Computed values

formula  symmetry  case  theory  remark  result  lab value
Sc5Si3/Si(100), with segregated Mg  -  -  r²SCAN with HSE06 band edges  this method failed its lab check  n-type barrier height 0.20 eV; p-type barrier height 0.92 eV  -
MoO7P2  Pa-3, #205  -  HSE06 hybrid DFT  -  computed direct band gap 1.73 eV  -
AlBiPt2Zr2  I-42d, #122  -  r2SCAN meta-GGA  -  ratio of bulk to shear moduli (K/G) 2.18; longitudinal sound velocity 4.56 km s⁻¹; transverse sound velocity 2.44 km s⁻¹; Debye velocity 2.72 km s⁻¹; Debye temperature (ΘD) 291 K; minimum phonon thermal conductivity 0.68 W/(m K)  -
FeNb2S5Te  Cm, #8  -  MGGAC  -  mean density of states in a window of roughly ±0.2 eV centred on EF 0.157 states/eV per atom; largest on-site spin moment 2.539 μB  -
Ag3F7Mg  C2/m, #12  -  r2SCAN meta-GGA  -  average partial charge on silver by Bader partitioning 1.12 e; average partial charge on magnesium by Bader partitioning 1.79 e; average partial charge on fluorine by Bader partitioning -0.73 e  -
α-PdSn2  -  -  vdW-DF3-opt2  -  ΔEf -0.39 eV atom⁻¹  formation enthalpy -150 kJ/mol, or -0.518 eV per atom (at 300 K, by direct drop calorimetry)
BeHg2Se5Zn2  I-4m2, #119  -  r2SCAN meta-GGA  -  mh* (harmonic average over directions) 0.195 m0  -
AuBa2PtZn  P21/m, #11  -  r2SCAN meta-GGA  -  partial DOS of Ba 5d states at EF per eV and Ba atom 0.79; partial DOS of Pt 5d states at EF per eV and Pt atom 0.23; partial DOS of Au 5d states at EF per eV and Au atom 0.057; partial DOS of Zn 3d states at EF per eV and Zn atom 0.006  -
MnPuRbS3  Cmcm, #63  -  r²SCAN+rVV10  -  dNN(Mn–S) 2.36 angstrom; dNN(Pu–S) 2.79 angstrom; dNN(Rb–S) 3.35 angstrom  -
Au2BaSSe3Sn  P1, #1  -  r²SCAN and r²SCAN+rVV10  signs depend on the cell's orientation  ionic Pockels coefficient r11 -3.09 pm/V; ionic Pockels coefficient r13 -1.81 pm/V; ionic Pockels coefficient r22 -1.10 pm/V; ionic Pockels coefficient r43 1.30 pm/V; ionic Pockels coefficient r32 0.95 pm/V; ionic Pockels coefficient r31 1.06 pm/V  -
BeGeN2  I-42d  -0.8% biaxial strain in the (100) plane  DFT (PBEsol)  -  orientation-averaged phonon thermal conductivity at 300 K 82.47 W/(m K); in-plane (⊥ c) lattice thermal conductivity at 300 K 78.84 W/(m K); κL along the c axis at 300 K 89.73 W/(m K); mean κ_lat of the monoisotopic crystal at T = 300 K 102.6 W/(m K)  -
Lu2O2Po  I4/mmm, #139  -  r2SCAN meta-GGA  -  distance to the convex hull 0.0 meV/atom; cohesive energy of the solid 6.34 eV atom⁻¹; mass density 10.48 g/cm3; ΔEf with SOC -2.990 eV atom⁻¹  -
N3Sr2Ta  C2/c, #15  S_N, site 8f at 0.17 0.34 0.37  r²SCAN with HSE06 band edges  -  charge-state transition level (+/0) referenced to the VBM 2.50 eV; charge-state transition level (+/0) under the CBM 1.02 eV; charge-state transition level (0/-) referenced to the VBM 2.95 eV; charge-state transition level (0/-) under the CBM 0.56 eV; charge-state transition level (-/2-) referenced to the VBM 3.30 eV  -
CrInSe3  Pnma, #62  -  r²SCAN+rVV10  -  ΔEf -0.72 eV atom⁻¹  -
CrMoZr  Imma, #74  -  r2SCAN meta-GGA  -  magnetic moment 0.00 μB per atom  -
CdPd2Ti  P4/mmm, #123  -  vdW-DF-cx  -  ΔEf -0.57 eV atom⁻¹  -
Ce3N8Pm4Sm  R-3m, #166  -  r2SCAN meta-GGA  -  ΔEf -1.71 eV atom⁻¹  -
In7AlAs8  F-43m  -  r²SCAN + SOC  The undoped crystal's own electrons and holes change the coefficient by 10 μV/K or more up to 10¹⁸ per cm³ at 600 K and up to 10¹⁹ at 900 K, and the second set's often at heavier doping and lower temperature too. Those values, of which some even have their sign reversed, hang on the gap, and on giving electrons and holes the same relaxation time. r2SCAN usually makes a gap too narrow. HSE06 gives these bands a gap of 0.63 eV  300 K intrinsic carrier concentration 2.9e+15 cm^-3; 600 K intrinsic carrier concentration 2.1e+17 cm^-3; 900 K intrinsic carrier concentration 1.2e+18 cm^-3  -
Sc5Zr  P-62m, #189  -  r2SCAN meta-GGA  -  3d-projected electron count per Sc site in the occupied bands 1.8; occupied Sc 3d band centre relative to EF -0.94 eV; 4d-projected electron count per Zr site in the occupied bands 3.3; occupied Zr 4d band centre relative to EF -0.95 eV  -
Ca2O4Pb  Pbam, #55  -  r²SCAN + SOC  -  spin-orbit-induced spin splitting in the valence band 0.00 meV; valence-band spin-splitting constant 0.00 eV Å; spin-splitting energy ΔE (CB) 0.00 meV; CB spin-splitting coefficient α 0.00 eV Å  -
BiSb3Ti2  Fmm2, #42  -  r2SCAN meta-GGA  -  computed Eg 0.00 eV  -
B6Co4O13  I-43m, #217  -  r²SCAN+U  -  B NQCC (absolute value) 0.135 MHz; highest B NQR frequency 0.067 MHz  -
BeCuHgInTe4  I-4, #82  -  HSE06 hybrid DFT  -  volume per atom 29.2 Å^3/atom  -
La4PdRh(101) surface  P4/mcc, #124  9.5 Å film  r2SCAN meta-GGA  -  mean density of states in a window of roughly ±0.2 eV centred on EF 0.991 states/eV per atom  -
Ag2PdO3  Imma  -  r2SCAN meta-GGA  -  magnetic moment 0.00 μB per atom  -
Ga2PdYb  Cmcm, #63  -  r2SCAN meta-GGA  -  ΔEf -0.77 eV atom⁻¹  -
HfMo7  Im-3m, #229  -  r2SCAN meta-GGA  -  5d-projected electron count per Hf site in the occupied bands 3.1; occupied Hf 5d band centre relative to EF -2.31 eV; 4d-projected electron count per Mo site in the occupied bands 5.2; occupied Mo 4d band centre relative to EF -2.54 eV  -
BiCdSe2I  C2/m  -  HSE06 + SOC  -  conductivity-to-relaxation-time ratio (undoped, most conductive direction, 900 K) 0.0013 ×10¹⁸ per Ω m s; σ2/τ (undoped, 900 K) 0.00027 ×10¹⁸ per Ω m s; intrinsic conductivity per relaxation time σ/τ at 900 K along the least conductive axis 0.00022 ×10¹⁸ per Ω m s  -
B2La3Ni13  P6/mmm, #191  -  r2SCAN meta-GGA  -  bulk modulus K 151 GPa  -
Br8K2Sr3  C2/m, #12  -  r²SCAN + SOC  -  spin-orbit-induced spin splitting in the valence band 0.00 meV; valence-band spin-splitting constant 0.00 eV Å; spin-splitting energy ΔE (CB) 0.00 meV; CB spin-splitting coefficient α 0.00 eV Å  -
AgGa5Zn8  I-4, #82  -  r2SCAN meta-GGA  -  bulk resistivity times mean free path along the axis where the product is largest 19.0 ×10⁻¹⁶ Ω m²  -
SrYbI4  P2/m  -  r²SCAN + SOC  -  spin-orbit-induced spin splitting in the valence band 0.00 meV; valence-band spin-splitting constant 0.00 eV Å; spin-splitting energy ΔE (CB) 0.00 meV; CB spin-splitting coefficient α 0.00 eV Å  -